DFT results

HfN4TiZn2 (Pc), temperature: 300
functional: hybrid DFT (HSE06)
κ_L along the highest-κ_L direction (BTE, HSE06, 300 K): 20.61 W/(m K)
direction-averaged LTC in the isotopically pure limit at 300 K (phonon BTE at the HSE06 level): 20.27 W/(m K)
four-phonon scattering fraction for heat-carrying phonons at 300 K (BTE, HSE06): 4.2 %
thermal-conductivity-weighted median phonon mean free path at 300 K from HSE06 BTE calculations: 191.8 nm
lattice contribution to the a-axis thermal conductivity at 300 K (HSE06 + BTE): 20.36 W/(m K)
lattice thermal conductivity along the b axis at 300 K from the Boltzmann transport equation with HSE06: 19.81 W/(m K)

K3O6SbSr2 (C2/m)
functional: hybrid DFT (HSE06)
κ_L along the highest-κ_L direction (BTE, HSE06, 300 K): 4.53 W/(m K)

C10Cs6K4Pd3Pt2 (Cm), temperature: 300
functional: hybrid DFT (HSE06)
κ_L along the highest-κ_L direction (BTE, HSE06, 300 K): 4.29 W/(m K)
direction-averaged LTC in the isotopically pure limit at 300 K (phonon BTE at the HSE06 level): 1.81 W/(m K)
four-phonon scattering fraction for heat-carrying phonons at 300 K (BTE, HSE06): 21.0 %
thermal-conductivity-weighted median phonon mean free path at 300 K from HSE06 BTE calculations: 6.8 nm
lattice contribution to the a-axis thermal conductivity at 300 K (HSE06 + BTE): 2.63 W/(m K)
lattice thermal conductivity along the b axis at 300 K from the Boltzmann transport equation with HSE06: 0.60 W/(m K)

AsS2 (C2), temperature: 300
functional: HSE06+D3
κ_L along the highest-κ_L direction (BTE, HSE06, 300 K): 3.01 W/(m K)
direction-averaged LTC in the isotopically pure limit at 300 K (phonon BTE at the HSE06 level): 1.84 W/(m K)
four-phonon scattering fraction for heat-carrying phonons at 300 K (BTE, HSE06): 13.6 %
thermal-conductivity-weighted median phonon mean free path at 300 K from HSE06 BTE calculations: 17.7 nm
lattice contribution to the a-axis thermal conductivity at 300 K (HSE06 + BTE): 3.01 W/(m K)
lattice thermal conductivity along the b axis at 300 K from the Boltzmann transport equation with HSE06: 2.00 W/(m K)

ZnTa2O6 (P42/mnm), temperature: 300
functional: hybrid DFT (HSE06)
κ_L along the highest-κ_L direction (BTE, HSE06, 300 K): 4.66 W/(m K)
direction-averaged LTC in the isotopically pure limit at 300 K (phonon BTE at the HSE06 level): 4.39 W/(m K)
four-phonon scattering fraction for heat-carrying phonons at 300 K (BTE, HSE06): 13.3 %
thermal-conductivity-weighted median phonon mean free path at 300 K from HSE06 BTE calculations: 11.2 nm
lattice contribution to the a-axis thermal conductivity at 300 K (HSE06 + BTE): 4.66 W/(m K)
lattice thermal conductivity along the b axis at 300 K from the Boltzmann transport equation with HSE06: 4.66 W/(m K)

Nd3O6Pb (R-3), temperature: 300
functional: hybrid DFT (HSE06)
κ_L along the highest-κ_L direction (BTE, HSE06, 300 K): 4.22 W/(m K)
direction-averaged LTC in the isotopically pure limit at 300 K (phonon BTE at the HSE06 level): 4.05 W/(m K)
four-phonon scattering fraction for heat-carrying phonons at 300 K (BTE, HSE06): 8.1 %
thermal-conductivity-weighted median phonon mean free path at 300 K from HSE06 BTE calculations: 77.7 nm
lattice contribution to the a-axis thermal conductivity at 300 K (HSE06 + BTE): 3.94 W/(m K)
lattice thermal conductivity along the b axis at 300 K from the Boltzmann transport equation with HSE06: 3.94 W/(m K)

ditellurium pentoxide (P2_1)
functional: hybrid DFT (HSE06)
κ_L along the highest-κ_L direction (BTE, HSE06, 300 K): 8.57 W/(m K)

HfMgN2 (I4_1/amd)
functional: hybrid DFT (HSE06)
κ_L along the highest-κ_L direction (BTE, HSE06, 300 K): 16.17 W/(m K)

iron(II) oxide (C2/c), temperature: 300
functional: hybrid DFT (HSE06)
remark: without scattering by spins
κ_L along the highest-κ_L direction (BTE, HSE06, 300 K): 9.40 W/(m K)
direction-averaged LTC in the isotopically pure limit at 300 K (phonon BTE at the HSE06 level): 8.17 W/(m K)
lattice contribution to the a-axis thermal conductivity at 300 K (HSE06 + BTE): 8.09 W/(m K)
lattice thermal conductivity along the b axis at 300 K from the Boltzmann transport equation with HSE06: 8.96 W/(m K)
lattice part of the thermal conductivity parallel to c at 300 K (Boltzmann transport theory, HSE06 hybrid DFT): 6.37 W/(m K)
measured: FeO (Fm-3m): thermal conductivity = 2.3 W/(m K) (polycrystal, 298 K, laser flash)